tetragonal Pt-Au-Ga compound Pt2AuGa2 in P4/mbm was studied in r2SCAN, where its states at the Fermi level per eV per atom of its element (Pt 5d) equals 0.17, its states at the Fermi level per eV per atom of its element (Au 5d) equals 0.070, its states at the Fermi level per eV per atom of its element (Ga 4s) equals 0.030 and its states at the Fermi level per eV per atom of its element (Ga 4p) equals 0.18.

An atomically thin sheet of rhombohedral scandium bromide in R-3 (2-layer stack) was studied in HSE06+D3, where its cleavage energy equals 0.1 J/m².

Within HSE06, orthorhombic nickel selenate in Cmcm is found to have a theoretical least direct gap of 4.77 eV.

Experiment gives MnF3 (C2/c) a volume of 12.55 Å³/atom (diffraction). MnF3 in Pbam was studied in r²SCAN+U, where its volume equals 14 Å³ per atom.

orthorhombic KCuZrTe2S in Cmcm was studied in r²SCAN+rVV10, where its interband ε2 (3 eV) equals 4.4 and its interband ε2 (5 eV) equals 6.7.

tetragonal Rh-Ag-Ga compound Rh2AgGa3 in P4/mmm was studied in PBEsol, where its density of states within about 0.2 eV of the Fermi level equals 0.354 states/eV per atom, its shear modulus (Hill average) equals 37.80 GPa, its Young's modulus (Hill average) equals 104.5 GPa, its elastic constant C11 equals 218.3 GPa, its elastic constant C12 equals 121.3 GPa and its elastic constant C13 equals 131.2 GPa.

Within r²SCAN shifted to the HSE06 gap, monoclinic calcium palladium fluoride (CaPdF5) in C2/c is found to have a theoretical onset above band gap of 0.25 eV, an onset of direct absorption at 10 per μm of 3.10 eV, a direct absorption at 589 nm of 0.00 per μm and an efficiency of an ideal solar cell 0.5 μm thick by direct absorption of 4.1 %.

hexagonal Ti4C2PS in P-6m2 was studied in r2SCAN, where its mean interband ε2 from 800 to 2500 nm equals 26.

amorphous Zn64In36 oxide was studied in r²SCAN+rVV10 (remark: a learned potential made the glass; this method failed its lab check; its conductivities tend to be low), where its Allen-Feldman thermal conductivity (600 K) equals 0.853 W/(m K).

Within r2SCAN, hexagonal calcium gallium nitride (Ca6GaN5) in P63/mcm is found to have an electron density of states mass of 0.39 m_e, an effective density of conduction states at 300 K of 6.1e+18 per cm³, a distance to the next conduction band of 1.13 eV, a hole mass of 4.4 m_e, a hole density of states mass of 5.7 m_e and an effective density of valence states at 300 K of 3.4e+20 per cm³.

Within r2SCAN, orthorhombic barium titanium niobium oxide (BaTi3Nb4O17) in Cmcm is found to have a hole mass (along a) of 2.3 m_e and a hole mass (along b) of 2.4 m_e.

tetragonal tantalum aluminum germanide (Ta4AlGe) in I422 was studied in r2SCAN, where its elastic constant (C11) equals 313 GPa, its elastic constant (C12) equals 170 GPa, its elastic constant (C13) equals 130 GPa, its elastic constant (C33) equals 347 GPa, its elastic constant (C44) equals 149 GPa and its elastic constant (C66) equals 126 GPa.